DFT results

AsSeS [No. 4] by r2SCAN+rVV10 and r2SCAN → strongest Raman line 240 cm-1, strongest Raman line percent of area 22, strongest Raman line efficiency 8000 ×10⁻⁹ per cm per sr, total Raman efficiency 36000 ×10⁻⁹ per cm per sr, mean electronic permittivity 6.71
lead metaantimonate [No. 12] by vdW-DF2 → lowest optical phonon at the zone centre (negative if imaginary) 47.75 cm⁻¹
Rb2Hg2IrO6 [No. 2], 193Ir nuclear gamma resonance (NGR) spectrum by r2SCAN meta-GGA → isomer shift against Ir metal (Ir) 0.60 mm/s
W2FeB2 [No. 127], uniaxial [001] strain of +1% by PBEsol+DMFT → largest lasting moment of a d shell in the paramagnet 1.359 μB, largest instantaneous moment of a d shell 2.061 μB
Nb3CoFe2 [P4/mmm] by r2SCAN meta-GGA → density of states within about 0.2 eV of the Fermi level 0.757 states/eV per atom, spin polarisation near the Fermi level 61.03 %, largest spin moment on one atom 1.826 μB
dibarium silicide (100) surface [No. 62], terminated by Ba over Ba by r2SCAN meta-GGA → tensile surface stress averaged over directions 0.9 N/m
Cr4AuGaC2 [No. 187] by r2SCAN meta-GGA → resistivity times mean free path along worst axis 90.5 ×10⁻¹⁶ Ω m², spin polarisation of current 34 %
RbLi2AsCl6 [No. 148] by DFT (PBEsol) → bulk modulus 16 GPa
TlICl2 [No. 194] by r2SCAN+rVV10 → distance to the next valence band 0.00 eV
Ca3InAl [No. 63] by r2SCAN meta-GGA → mean interband ε2 from 800 to 2500 nm 25
MnFePtNi [No. 47] by PET-OMat-S (machine-learned potential) → energy of formation -0.17 eV per atom
PbAl2Si2O8 feldspar by r2SCAN meta-GGA → shear modulus 28.4 GPa, Young's modulus 75.6 GPa, Poisson ratio 0.33, density 4.12 g/cm³, hydrostatic bulk modulus 72.7 GPa, universal anisotropy index 1.9 [measured: bulk modulus 76.4 GPa (monoclinic feldspar, single crystal, 300 K, single-crystal XRD in diamond-anvil cell); PbAl2Si2O8 (triclinic lead feldspar): density 4.093 g/cm³]
Rb3NaW2O8 [No. 164] by r2SCAN meta-GGA → shear modulus 16.3 GPa, Young's modulus 41.3 GPa, Poisson ratio 0.26, density 4.98 g/cm³, hydrostatic bulk modulus 29.0 GPa, universal anisotropy index 0.93
Hf2PSe2 [No. 166] by r2SCAN meta-GGA → electron phonon coupling lambda 0.46, three lowest branches share of lambda 54 %, superconducting temperature 0.65 K, superconducting temperature anisotropic 0.70 K, superconducting temperature by McMillan's formula 0.74 K, superconducting temperature by Allen and Dynes formula 0.75 K
KSn2Br5 (114) surface [No. 140] by r2SCAN+rVV10 → surface energy 0.21 J/m²
InGaPAs [No. 25], uniaxial [001] strain of -3.6% by PBEsol on HSE06 bands with spin–orbit coupling → electron mobility at 300 K (mean over directions) 3999 cm²/(V s), electron mobility at 300 K (along the stress) 4273 cm²/(V s), electron mobility at 300 K (across the stress, on average) 3862 cm²/(V s), hole mobility at 300 K (mean over directions) 300.1 cm²/(V s), hole mobility at 300 K (along the stress) 267.5 cm²/(V s), hole mobility at 300 K (across the stress, on average) 316.4 cm²/(V s)
Sb5O7I [No. 14] by r2SCAN+rVV10 shifted to the HSE06 gap → refractive index at long wavelengths 2.23, electronic permittivity 4.98, refractive index at 589 nm 2.34, birefringence at long wavelengths 0.044, birefringence at 589 nm 0.058, Abbe number 16 [measured: refractive index 2.25 (2MC (alpha), n1, first main vibration direction in the a-c plane); Sb5O7I (2MA (beta), Pc): size of the birefringence 0.035 (at 632.8 nm, 298 K, in the a-c plane)]
Sc2Zr [No. 15] by r2SCAN meta-GGA → field gradient Vzz (Sc) 2.04 ×10²¹ V/m², field gradient's asymmetry (Sc) 0.14, quadrupole coupling size (Sc) 10.9 MHz, highest NQR line (Sc) 2.32 MHz, field gradient Vzz (Zr) 3.86 ×10²¹ V/m², field gradient's asymmetry (Zr) 0.52
A-type lanthana, H-H pair (H_i–H_i) by HSE06 hybrid DFT (remark: shallow levels aren't counted) → highest stable charge 2 e, lowest stable charge -2 e
CaReF6 [No. 166], lattice parameters set to SrReF6 values by r2SCAN meta-GGA → net moment 0.38 μB per atom
NpNBr [No. 166] by r2SCAN+rVV10 → energy above hull 48 meV/atom, cohesive energy 5.51 eV/atom, density 8.56 g/cm³, formation energy with spin-orbit coupling -1.792 eV/atom
CoRh2 [P-3m1] by r2SCAN meta-GGA → width of hyperbolic range 0.00 eV, mean interband ε2 from 800 to 2500 nm 94
BaMg4Mn6O15 [Im-3m] by r2SCAN+U (remark: without LO-TO splitting) → top optical phonon 595 cm⁻¹
Sr3In3Al2 [No. 63] by r2SCAN meta-GGA → reflectance (450 nm) 59 %, reflectance (550 nm) 58 %, reflectance (633 nm) 55 %, reflectance (650 nm) 55 %
BiAlO3 [No. 99] by DFT-LDA → calculated band gap 1.82 eV
ScGe3Te6 [P21/m] by Boltzmann equation in r2SCAN+rVV10 → share of the lattice thermal conductivity that is tunnelling between modes at 300 K by the Boltzmann equation in r2SCAN 13.23 %, mean width of the phonons, as a share of their frequency, at 300 K by the Boltzmann equation in r2SCAN 2.84 %
Ag(O2)F2 [No. 12] by HSE06 hybrid DFT → calculated band gap 2.35 eV
zircon-type hafnium orthosilicate, P-Y pair (P_Si–Y_Hf) by r2SCAN meta-GGA → binding energy (positive if they attract) (P_Si(+1) + Y_Hf(-1) → P_Si–Y_Hf(0)) 0.47 eV, binding energy (positive if they attract) (P_Si(-1) + Y_Hf(-1) → P_Si–Y_Hf(-2)) 0.00 eV
Cs2CrH4F10 [No. 14] by r2SCAN+U → elastic constant (C44) 10.0 GPa, elastic constant (C55) 9.6 GPa, elastic constant (C66) 10.0 GPa, elastic constant (C15) 3.3 GPa, elastic constant (C25) 3.6 GPa, elastic constant (C35) 0.7 GPa
Cs2CdZn2O4 [C2/m] by r2SCAN meta-GGA → electron mass (along b) 0.34 m_e, electron mass (along a) 0.38 m_e, electron mass (normal to the ab plane) 0.38 m_e
largely disordered LuW/Al2O3 by r2SCAN meta-GGA (remark: a learned potential made the glass) → work function of the parted electrode 3.102 eV, unrelaxed work of separation 4.626 J/m²
Ba2LaCu2TaO8 [No. 123] by r2SCAN meta-GGA → net moment 0.00 μB per atom